First-principles data

compound	space group	case	lab value	method	remark	volume [Å^3/atom]
RhNi$_3$Ag$_2$	Amm2	-	-	r2SCAN	-	13.4
FePt$_5$Ga$_2$	Cmmm	-	-	r2SCAN	-	14.7
Pd$_4$AlSn	Pnma	-	-	r2SCAN	-	15.8
MnPd$_3$O$_6$	Cmmm	-	-	r2SCAN+U	-	11.2
Ca$_2$PdIn	Cmmm	-	-	PBEsol	-	24.0
Sb$_3$O$_3$S	R$\bar{3}$	-	-	r2SCAN	-	19.3
SrY$_2$S$_3$	P$\bar{3}$m1	-	-	r2SCAN	-	22.9
KCuHgBr$_4$	P2$_1$/m	-	-	r2SCAN+rVV10	-	28.4
MgCd$_2$CuO$_4$	Cmmm	-	-	PBEsol	-	11.7
Zn$_4$InAlO$_7$	P6$_3$/mmc	-2.4% [1$\bar{1}$00] uniaxial strain	-	MACE-MPA-0 (machine-learned potential)	-	11.9
Ti$_4$Ta$_2$NbMo$_2$	P$\bar{1}$	-	-	r2SCAN	-	16.9
NaTl3F6	Fm-3m	-	-	r2SCAN	-	16.9
SrMnAs	P4/nmm	pressure: 4.5 GPa	-	HSE06	doubtful: it relaxed to a cell whose proportions differ from the given one's by over 8%	22.3
Ba2Zn2GeSn	P-6m2	+3% uniaxial strain along [0001]	-	PBEsol	-	29.3
Fr$_3$CmSb$_2$O$_6$	P$\bar{3}$m1	-	-	r2SCAN	-	23.9
Li$_3$ScTi$_2$Se$_6$	C2/m	-	-	r2SCAN	-	19.6
Ti2Cu3	I4/mmm	-	volume = 13.77 Å³/atom (diffraction)	r2SCAN	doubtful	13.6
Y$_5$Ag$_2$Bi	I4/mcm	-	-	r2SCAN	-	27.5
Sr$_2$Pd$_4$As$_3$	I$\bar{4}$m2	-	-	r2SCAN	-	20.9
YSc$_4$Ir$_5$	P4/mmm	ε$_{biax}$ = +0.8% in the (001) plane	-	PBEsol	-	17.0
K$_2$AcSbTe$_4$	P2/m	-	-	r2SCAN+rVV10	-	38.1
Ba$_3$ZnGa	Cmcm	-	-	r2SCAN+rVV10	-	38.7
Ra2PuAmO6	Fm-3m	-	-	r2SCAN	-	17.5
pyrochlore Lu$_2$Rh$_2$O$_7$	-	-	-	r2SCAN	-	11.4
Rb$_2$AgCuBr$_5$	Cmc2$_1$	-	-	r2SCAN+U+rVV10	-	30.7
Sc$_2$V$_2$AsP$_3$O$_{16}$	Cm	magnetic moments reversed on every other (001) plane	-	PBEsol	-	11.4
Nb$_{12}$InAl$_3$	Pmmm	-	-	SevenNet-l3i5 (machine-learned potential)	-	18.0
CsCl-type CoSi	Pm$\bar{3}$m	-	-	HSE06	-	10.5
ilmenite-type KSbO$_3$	-	-	volume = 15.11 Å³/atom (diffraction)	r2SCAN	-	15.4
C16H18ClNO	P-1	-	-	r2SCAN+rVV10	-	8.9
Rb$_2$TiClBr$_5$	I4mm	-	-	r2SCAN	-	31.9
Mg$_3$AlB$_8$	P6/mmm	-	-	r2SCAN+rVV10	-	9.2